α-sodium manganese(III) oxide in #12 (double counting: following, kelvin: 600) was studied in PBEsol+DMFT at 600 K, paramagnetic, where its computed paramagnetic-phase band gap from dynamical mean-field theory equals 2.5 eV, its largest screened local moment along one axis from paramagnetic DMFT equals 3.9 μ_B and its max. local √⟨m_z²⟩ (DMFT) equals 3.98 μ_B.

When ZnCu (Pm-3m) is measured, the resistivity is 4 μΩ cm (β, 298 K, ordered, approximate, read from composition curve). B2 ZnCu was studied in r2SCAN (remark: doubtful), where its ρ(300 K) equals 4 micro-ohm cm.

LiCaSb (lithium calcium antimonide) in #216 was studied in r2SCAN+rVV10, where its D$_{calc}$ equals 3.16 g/cm3, its signed distance to the hull of all other phases (positive above) equals 132 meV atom⁻¹ and its atomisation energy per atom equals 3.19 eV per atom.

Within PET-OMat-S (machine-learned potential), Mg$_{2}$SnSSe$_{2}$ in #107 is found to have a min. optical phonon freq. at Γ (imag. as negative) of -84.82 cm⁻¹.

Within r2SCAN, Li3IrPd2 in P-6m2 is found to have an E$_{f}$ of -0.4 eV per atom.

Within r2SCAN, Eu3Cu2Be2P4 in P-3m1 is found to have a mean atomic volume of 18 Å3/atom.

Within r2SCAN+rVV10, Ni2SBr2 in P63/mmc is found to have a mean atomic volume of 19 Å3/atom.

Experimentally, PbBiO2Cl (alloy, I4/mmm) has a band gap of 2.55 eV (optical absorption edge). PbBiO$_{2}$Cl in #107 was studied in HSE06 with spin-orbit coupling, where its proportion of conduction band edge spin polarization along one axis, HSE06 hybrid functional equals 50 %, its conduction-band-edge spin splitting calculated with HSE06 equals 90 meV, its energy gap E$_{g}$ from the HSE06 hybrid functional with spin–orbit interaction equals 2.61 eV, its HSE06 spin splitting at the valence band maximum equals 1 meV, its HSE06-calculated overall uniaxial share of spin polarisation at the conduction band edge equals 50 % and its offset of the smallest direct gap above the band gap from the HSE06 hybrid functional with spin-orbit interaction equals 0.03 eV.

Within r2SCAN, neutral Li at an interstitial site in PbSiC$_{2}$ in #156 (supercell size: 36 atoms, reference: pure elements) (remark: doubtful: it includes the strain energy of another functional's geometry) is found to have a formation enthalpy of 0.9 eV.

Na$_{5}$NpO$_{6}$ (sodium neptunium oxide) in #12 was studied in r2SCAN, where its E$_{f}$ equals -2.3 eV per atom.

A sheet of SnGeS2Se2 in Pm (1 layer) was studied in PBE+D3(BJ), where its E$_{f}$ equals -0.2 eV per atom.

intermetallic Pd$_{3}$Al in #221 was studied in r2SCAN, where its E$_{f}$ equals -0.6 eV per atom.

BaAl$_{2}$Te$_{4}$ (barium aluminum telluride) in #97 was studied in HSE06, where its computed direct gap E$_{g}$^dir equals 2.46 eV and its computed energy gap including spin-orbit interaction equals 2.00 eV.

Within r2SCAN, HgMnSnSe$_{4}$ (mercury manganese tin selenide) in #16 is found to have a D$_{calc}$ of 5.73 g/cm3, a signed distance to the hull of all other phases (positive above) of 27 meV atom⁻¹ and an atomisation energy per atom of 2.94 eV per atom.

Within PBE, KCrI$_{3}$ (potassium chromium iodide) in #62 is found to have a magnetization M of 0.8 Bohr magnetons per atom.

Ge$_{3}$SeS$_{2}$ in #36 was studied in r2SCAN, where its D$_{calc}$ equals 4.24 g/cm3, its signed distance to the hull of all other phases (positive above) equals 50 meV atom⁻¹ and its atomisation energy per atom equals 3.58 eV per atom.